DFT results

With r2SCAN+DMFT at 600 K with a fixed double counting, we obtain for Al5Mn8V11 in P4/mmm a magnetic-ion character at the poorer band edge in DMFT, set to 0 if gapless or if a wide band determines the gap of 0.00 % and an electronic heat capacity coefficient by DMFT of 149 mJ/(mol K²).
Calculations on NiRh2Zn in Cm with r2SCAN meta-GGA yield a distance to the convex hull of 86 meV per atom, an E_coh per atom of 4.38 eV/atom, a density of states at the Fermi level of 0.93 per eV per atom, a band-structure Sommerfeld coefficient γ_band of 8.76 mJ/(mol K²) and a crystallographic density Dx of 10.68 g cm⁻³.
With r2SCAN+rVV10, we obtain for InGeS3 in P-31m a phonon entropy at 50 K of 16.0 J/(mol K), a phonon entropy at 100 K of 48.0 J/(mol K), a phonon entropy at 200 K of 106.0 J/(mol K), a phonon entropy at 298 K of 148.5 J/(mol K), a phonon entropy at 600 K of 231.0 J/(mol K) and a phonon entropy at 1000 K of 293.5 J/(mol K).
Calculations on Pd2TaGa in P4/mmm with r2SCAN meta-GGA yield a distance to the convex hull of 92 meV per atom, an E_coh per atom of 5.17 eV/atom, a density of states at the Fermi level of 0.56 per eV per atom, a band-structure Sommerfeld coefficient γ_band of 5.28 mJ/(mol K²), a crystallographic density Dx of 12.66 g cm⁻³ and a formation enthalpy with spin-orbit coupling of -0.423 eV/atom.
Calculations on Ti2GaC in R3m with PBEsol+DMFT yield a γel of 3.040 mJ/(mol K²).
Calculations on Cu2YLaO2Se2 in P4mm with r2SCAN meta-GGA yield a Cv (T = 50 K) of 65.6 J/(mol K), a Cv (T = 100 K) of 120.0 J/(mol K), a Cv (T = 200 K) of 164.0 J/(mol K), a Cv (T = 298 K) of 180.8 J/(mol K), a Cv (T = 600 K) of 194.4 J/(mol K) and a Cv (T = 1000 K) of 197.6 J/(mol K).
With r2SCAN meta-GGA, we obtain for Zn2Ba2SbAsF2 in P4mm a Cv (T = 50 K) of 77.6 J/(mol K), a Cv (T = 100 K) of 142.4 J/(mol K), a Cv (T = 200 K) of 180.8 J/(mol K), a Cv (T = 298 K) of 191.2 J/(mol K), a Cv (T = 600 K) of 197.6 J/(mol K) and a Cv (T = 1000 K) of 198.4 J/(mol K).
With r2SCAN+rVV10, we obtain for amorphous yttrium silicon aluminum oxynitride (Y0.37Si0.33Al0.3O1.317N0.232) (remark: a learned potential made the glass) a phonon contribution to the entropy at 300 K of 1.95 k_B per atom and a zero-point vibrational energy (ZPVE) of 85.5 meV per atom.
With r2SCAN meta-GGA, we obtain for Ni3Ir2Zn in P-1 a distance to the convex hull of 58 meV per atom, an E_coh per atom of 4.99 eV/atom, a density of states at the Fermi level of 0.96 per eV per atom, a band-structure Sommerfeld coefficient γ_band of 13.50 mJ/(mol K²), a crystallographic density Dx of 14.06 g cm⁻³ and a formation enthalpy with spin-orbit coupling of -0.048 eV/atom.
With PBEsol+DMFT, we obtain for ScNiZn in Imma a γel of 5.637 mJ/(mol K²).
With PBEsol, harmonic, we obtain for Ba4In10Sn13 in I-43m (element: Ba) a PBEsol first phonon gap edge ratio (upper/lower, 1 if gapless) of 1, a harmonic ZPVE at the GGA-PBEsol level of 17.1 meV per atom, a PBEsol vibrational entropy S_vib at 298 K of 1423 J/(mol K), a Ba-projected mean phonon frequency from PBEsol of 28 cm⁻¹, a PBEsol ⟨F⟩ of Ba of 9 N/m and a single-axis r.m.s. vibration amplitude of barium at 0 K calculated with the PBEsol functional of 0.0788 angstrom.
In the lab, unstrained CoSi (P213) shows a Sommerfeld coefficient of 1.3 mJ/(mol K²). With PBEsol+DMFT, we obtain for CsCl-type CoSi in Pm-3m (-1.6% uniaxial strain along [001]) a γel of 7.046 mJ/(mol K²).
Calculations on LaYTi2O6 in P4/mmm with PBEsol+DMFT yield a γel of 13.19 mJ/(mol K²).
With r2SCAN meta-GGA, we obtain for IrHf2Si2 in Immm a distance to the convex hull of 45 meV per atom, an E_coh per atom of 6.83 eV/atom, a density of states at the Fermi level of 0.52 per eV per atom, a band-structure Sommerfeld coefficient γ_band of 6.10 mJ/(mol K²), a crystallographic density Dx of 12.39 g cm⁻³ and a formation enthalpy with spin-orbit coupling of -0.996 eV/atom.
Calculations on Ga4Pt2MgCa in Amm2 with r2SCAN meta-GGA yield a distance to the convex hull of 30 meV per atom, an E_coh per atom of 4.05 eV/atom, a density of states at the Fermi level of 0.32 per eV per atom, a band-structure Sommerfeld coefficient γ_band of 6.08 mJ/(mol K²), a crystallographic density Dx of 8.50 g cm⁻³ and a formation enthalpy with spin-orbit coupling of -0.720 eV/atom.
With r2SCAN+rVV10, we obtain for InScS3 in Cmc21 a Cv (T = 50 K) of 30.0 J/(mol K), a Cv (T = 100 K) of 65.0 J/(mol K), a Cv (T = 200 K) of 101.0 J/(mol K), a Cv (T = 298 K) of 113.0 J/(mol K), a Cv (T = 600 K) of 121.5 J/(mol K) and a Cv (T = 1000 K) of 123.5 J/(mol K).
With PET-MAD, harmonic, on a structure that the potential relaxed and DFT didn't, we obtain for Zn2MoO5 in P212121 a MLIP ratio of the top to the bottom of the first phonon gap (1 if gapless) of 1.05, a vibrational zero-point energy calculated with a machine learning force field of 65.4 meV per atom and a vibrational entropy at 298 K by a learned potential of 180.8 J/(mol K).
Experiment gives PtLaGe (I41md) a Sommerfeld coefficient of 7.11 mJ/(mol K²) (from 3.2 to 7.7 K, by heat capacity, on a polycrystal). Calculations on PtLaGe in I41md with r2SCAN meta-GGA yield a distance to the convex hull of 0.0 meV per atom, an E_coh per atom of 5.70 eV/atom, a density of states at the Fermi level of 0.57 per eV per atom, a band-structure Sommerfeld coefficient γ_band of 3.99 mJ/(mol K²), a crystallographic density Dx of 9.76 g cm⁻³ and a formation enthalpy with spin-orbit coupling of -1.195 eV/atom.
With r2SCAN meta-GGA, we obtain for Ti3PO2 in P-3m1 a distance to the convex hull of 360 meV per atom, an E_coh per atom of 5.81 eV/atom, a density of states at the Fermi level of 0.49 per eV per atom, a band-structure Sommerfeld coefficient γ_band of 6.90 mJ/(mol K²) and a crystallographic density Dx of 4.91 g cm⁻³.
Experimentally, Sn2Ag2Ba (ThCr2Si2 type, I4/mmm) has a density of 7.47 g/cm³ (X-ray density, X-ray diffraction). Calculations on Sn2Ag2Ba in C2/m with r2SCAN meta-GGA yield a distance to the convex hull of 0.0 meV per atom, an E_coh per atom of 3.29 eV/atom, a density of states at the Fermi level of 0.35 per eV per atom, a band-structure Sommerfeld coefficient γ_band of 4.15 mJ/(mol K²), a crystallographic density Dx of 7.25 g cm⁻³ and a formation enthalpy with spin-orbit coupling of -0.433 eV/atom.
With PBEsol+DMFT, we obtain for the (010) surface plane of MoNb5 in Cmmm (film 13.7 angstroms in thickness) a γel of 16.962 mJ/(mol K²).
With r2SCAN meta-GGA, we obtain for IrScLa in Pnma a distance to the convex hull of 1 meV per atom, an E_coh per atom of 5.80 eV/atom, a density of states at the Fermi level of 0.94 per eV per atom, a band-structure Sommerfeld coefficient γ_band of 6.63 mJ/(mol K²), a crystallographic density Dx of 8.82 g cm⁻³ and a formation enthalpy with spin-orbit coupling of -0.767 eV/atom.
With r2SCAN+rVV10, harmonic, at constant volume, we obtain for Sn5Se7 in C2/m a Cv (r2SCAN, harmonic, T = 298 K) of 290 J/(mol K).
Calculations on Pt9Ho2Ge3 in C2/c with r2SCAN meta-GGA (remark: 4f levels left out) yield a distance to the convex hull of 22 meV per atom, a density of states at the Fermi level of 0.32 per eV per atom, a band-structure Sommerfeld coefficient γ_band of 10.6 mJ/(mol K²), a crystallographic density Dx of 16.41 g cm⁻³ and a formation enthalpy with spin-orbit coupling of -0.809 eV/atom.
Calculations on GaInNb4B2 in P-6m2 with r2SCAN meta-GGA yield a distance to the convex hull of 89 meV per atom, an E_coh per atom of 5.92 eV/atom, a density of states at the Fermi level of 0.28 per eV per atom, a band-structure Sommerfeld coefficient γ_band of 5.36 mJ/(mol K²) and a crystallographic density Dx of 7.58 g cm⁻³.
Calculations on the (10-10) surface plane of Sn2Ru3Sc in P-3m1 (film 3.9 angstroms in thickness) with PBEsol+DMFT yield a γel of 24.720 mJ/(mol K²).
With r2SCAN meta-GGA, we obtain for CuPd2Ni in P4/mmm a distance to the convex hull of 31 meV per atom, an E_coh per atom of 4.23 eV/atom, a density of states at the Fermi level of 0.79 per eV per atom, a band-structure Sommerfeld coefficient γ_band of 7.48 mJ/(mol K²) and a crystallographic density Dx of 10.61 g cm⁻³.
With GGA-PBEsol, we obtain for CSi5 in P2/m a lowest ω_opt(Γ) (< 0 if imaginary) of 105.4 cm⁻¹, a mean linear expansion coefficient α at 300 K of 0.529 ppm/K, a Grüneisen constant γ at 300 K of 0.087, an isobaric heat capacity at 300 K of 112.80 J/(mol K) and a third-law entropy at 298.15 K of 108.18 J/(mol K).
Calculations on Au3In with 4 of 18 Au atoms replaced by Cu and 1 of 6 In atoms by Sn with r2SCAN meta-GGA yield a relative volume of formation of -5.72 %, an enthalpy of formation of -0.111 eV/atom and a formation energy relative to competing phases of 0.038 eV/atom.
Calculations on copper(II) niobate (CuNb2O6) in C2 with r2SCAN meta-GGA yield a Cv (T = 50 K) of 20.7 J/(mol K), a Cv (T = 100 K) of 66.6 J/(mol K), a Cv (T = 200 K) of 136.8 J/(mol K), a Cv (T = 298 K) of 171.9 J/(mol K), a Cv (T = 600 K) of 207.9 J/(mol K) and a Cv (T = 1000 K) of 217.8 J/(mol K).
With PBEsol+DMFT, we obtain for Al3Co6MoTi2 in P4/mmm a γel of 40.22 mJ/(mol K²).
With PBEsol+DMFT, we obtain for VTaNb2Ge4Sb4 in I4mm a γel of 11.83 mJ/(mol K²).